Calculated properties

We ran r2SCAN+rVV10 on Bi2GeO5 (Cmc21) and found that its lattice thermal conductivity along the most conductive direction at 300 K (BTE, r2SCAN) is 2.28 W/m-K.
When Cd2As3I (C2/c) is calculated with r²SCAN, the lattice thermal conductivity along the most conductive direction at 300 K (BTE, r2SCAN) is 1.78 W/m-K.
When ZnCoS2 (P-4m2) (temperature: 300) is calculated with r2SCAN+rVV10 (remark: without scattering by spins), the lattice thermal conductivity along the most conductive direction at 300 K (BTE, r2SCAN) is 45.24 W/m-K, the isotopically pure average lattice thermal conductivity at 300 K (r2SCAN, BTE) is 47.61 W/m-K, the κph,a (300 K, r2SCAN BTE) is 45.24 W/m-K, the b-axis lattice thermal conductivity at 300 K from the Boltzmann transport equation with r2SCAN is 45.24 W/m-K and the c-axis κ_lat at 300 K from first-principles Boltzmann transport (r²SCAN) is 40.22 W/m-K.
When Mg3Bi2 (magnesium bismuthide) (I-42d) (temperature: 300) is calculated with r²SCAN, the lattice thermal conductivity along the most conductive direction at 300 K (BTE, r2SCAN) is 2.19 W/m-K, the isotopically pure average lattice thermal conductivity at 300 K (r2SCAN, BTE) is 2.07 W/m-K, the relative weight of four-phonon processes in the scattering of heat-conducting phonons at 300 K (r2SCAN Boltzmann transport) is 13.8 %, the cutoff MFP giving half of the total lattice thermal conductivity at 300 K by the BTE with the r2SCAN meta-GGA is 55.2 nm, the κph,a (300 K, r2SCAN BTE) is 2.19 W/m-K and the b-axis lattice thermal conductivity at 300 K from the Boltzmann transport equation with r2SCAN is 2.19 W/m-K. Experiment gives Mg3Bi2 (P-3m1) a thermal conductivity of 2.36 W/(m K) (in the basal plane, 300 K, less the electrons' part, PPMS thermal transport).
We ran r²SCAN on PtGeS (Pca21) and found that its lattice thermal conductivity along the most conductive direction at 300 K (BTE, r2SCAN) is 25.28 W/m-K.
We ran r2SCAN+rVV10 on HgCd3Se4 (P-43m) (temperature: 300) and found that its lattice thermal conductivity along the most conductive direction at 300 K (BTE, r2SCAN) is 1.15 W/m-K, its isotopically pure average lattice thermal conductivity at 300 K (r2SCAN, BTE) is 1.16 W/m-K, its 4ph share of heat-carrying phonon scattering at T = 300 K in vdW-corrected r2SCAN is 46 %, its cutoff MFP giving half of the total lattice thermal conductivity at 300 K by the BTE with the r2SCAN meta-GGA is 7.7 nm, its κph,a (300 K, r2SCAN BTE) is 1.15 W/m-K and its b-axis lattice thermal conductivity at 300 K from the Boltzmann transport equation with r2SCAN is 1.15 W/m-K.
We ran r²SCAN on RaNb8O14 (Pbam) and found that its lattice thermal conductivity along the most conductive direction at 300 K (BTE, r2SCAN) is 7.30 W/m-K.
We ran r²SCAN on Y2Sc4O9 (P63cm) (temperature: 300) and found that its lattice thermal conductivity along the most conductive direction at 300 K (BTE, r2SCAN) is 6.78 W/m-K, its isotopically pure average lattice thermal conductivity at 300 K (r2SCAN, BTE) is 6.78 W/m-K, its relative weight of four-phonon processes in the scattering of heat-conducting phonons at 300 K (r2SCAN Boltzmann transport) is 4.7 %, its cutoff MFP giving half of the total lattice thermal conductivity at 300 K by the BTE with the r2SCAN meta-GGA is 35.2 nm, its κph,a (300 K, r2SCAN BTE) is 6.78 W/m-K and its b-axis lattice thermal conductivity at 300 K from the Boltzmann transport equation with r2SCAN is 6.78 W/m-K.
When YSc2N3 (P-3m1) is calculated with r²SCAN, the lattice thermal conductivity along the most conductive direction at 300 K (BTE, r2SCAN) is 16.41 W/m-K.